First-principles data

Task: estimate the r2SCAN+rVV10 shifted to the HSE06 gap result for tin(II) tetrafluoroborate in C2/m.
Answer: direct optical absorption onset E_onset at 1 μm⁻¹ 6.69 eV, calculated energy difference ΔE (absorption onset minus band gap) 0.37 eV, direct optical absorption onset E_onset at 10 μm⁻¹ 6.80 eV, direct-transition absorption coefficient α(589 nm) 0.00 per μm and limiting efficiency of a 0.5-micrometre-thick solar cell based on the direct absorption spectrum 0.0 %

Task: estimate the r2SCAN + spin-orbit coupling result for Ag2CuSbS4 in I-42m (remark: The undoped crystal's own electrons and holes change the coefficient by 10 μV/K or more up to 10¹⁹ per cm³ at 300 K, up to 10²⁰ at 600 K and up to 10²⁰ at 900 K, and the second set's often at heavier doping and lower temperature too. Those values, of which some even have their sign reversed, hang on the gap, and on giving electrons and holes the same relaxation time. r2SCAN usually makes a gap too narrow. HSE06 gives these bands a gap of 0.68 eV).
Answer: S_a (undoped, 300 K) -67 uV/K, S_a (undoped, 600 K) -70 uV/K, S_a (undoped, 900 K) -83 uV/K, Seebeck coefficient S_c of the undoped material at 300 K -22 uV/K, Seebeck coefficient S_c of the undoped material at 600 K -19 uV/K and Seebeck coefficient S_c of the undoped material at 900 K 12 uV/K

Q: What does revTPSS give for ScAs in P63/mmc?
A: The V/N is 20.9 Å³/atom.
Experiment gives ScAs (Fm-3m) a volume of 20.39 Å³/atom (diffraction).

Q: What does r2SCAN meta-GGA give for Mn2FeZnC in P4/mmm?
A: The occupation n_3d per Mn atom is 5.6, the barycentre of the filled part of the Mn 3d band referenced to the Fermi energy is -2.71 eV, the occupation n_3d per Fe atom is 6.7, the barycentre of the filled part of the Fe 3d band referenced to the Fermi energy is -2.49 eV, the occupation n_3d per Zn atom is 10 and the barycentre of the filled part of the Zn 3d band referenced to the Fermi energy is -7.24 eV.

Q: What does r2SCAN meta-GGA give for calcium zirconate in R3c?
A: The average on-site force constant of Ca is 130 N/m, the average on-site force constant of Zr is 365 N/m and the average on-site force constant of O is 177 N/m.

Task: estimate the HSE06 hybrid DFT result for the aluminum–aluminum complex (Al(Hf)–Al(Zr)) in ordered Hf0.5Zr0.5O2 in Pc (atomically ordered alloy) (remark: the host may rearrange around Al_Hf–Al_Zr(0)).
Answer: metastable ε(0/−1) − E_v 1.90 eV and metastable E_c − ε(0/−1) 3.68 eV

Task: estimate the r2SCAN + spin-orbit coupling result for MnTaTe4 in C2/m.
Answer: spin-only magnetisation 0.28 T

Q: What does HSE06 + spin-orbit coupling give for Bi5CuS8 in C2?
A: The thermoelectric power of the undoped crystal along its least conducting principal axis at 300 K is -66 uV/K, the thermoelectric power of the undoped crystal along its least conducting principal axis at 600 K is 84 uV/K and the thermoelectric power of the undoped crystal along its least conducting principal axis at 900 K is 155 uV/K.

Q: What does r2SCAN meta-GGA give for ScNbB3 in Cmcm?
A: The ε′(633 nm) is 6.6 and the ε″(633 nm) is 16.

Q: What does r2SCAN+rVV10 shifted to the HSE06 gap give for Rb2SrUTe4 in P2/m?
A: The refractive index (589 nm, 37° from c) is 2.37, the refractive index for 589 nm light polarised at an angle of 19° to the a-axis is 2.61 and the RI at 589 nm (along b) is 2.63.

Task: estimate the r2SCAN meta-GGA result for CaIn2P2 in P6_3/mmc.
Answer: electric field gradient (EFG) V_zz at calcium nuclei 0.44 ×10²¹ V/m², asymmetry parameter of the electric field gradient at Ca 0.00, size of the Ca NMR quadrupolar coupling C_Q 0.434 MHz, highest NQR transition frequency for Ca 0.093 MHz, electric field gradient (EFG) V_zz at indium nuclei -10.3 ×10²¹ V/m² and asymmetry parameter of the electric field gradient at In 0.00

Task: estimate the r2SCAN+rVV10 result for ScPtSb(100) (F-43m) on a SrTiO3(100) (Pm-3m) substrate, lattice match 2.
Answer: interface separation energy 1.18 J/m^2, closest atomic contact across the interface 2.05 angstrom and interface dipole 0.400 eV

Task: estimate the DFT-LDA result for Ru2B3 in P6_3/mmc.
Answer: density of electronic states g(E) within roughly 0.2 eV on either side of the Fermi level 0.182 states/eV per atom

Q: What does r2SCAN+rVV10 give for SrZnBi2 in Pnma?
A: The Fermi-level density of states is 0.096 per eV per atom.

Q: What does r2SCAN+rVV10 give for C8H8OS2 in P-1?
A: The avg. Bader charge (C) is 0.06 e, the avg. Bader charge (H) is 0.04 e, the avg. Bader charge (O) is -1.15 e and the avg. Bader charge (S) is 0.17 e.

Q: What does r2SCAN+rVV10 give for MgBe2Se3 in Imm2?
A: The V/N is 19.7 Å³/atom.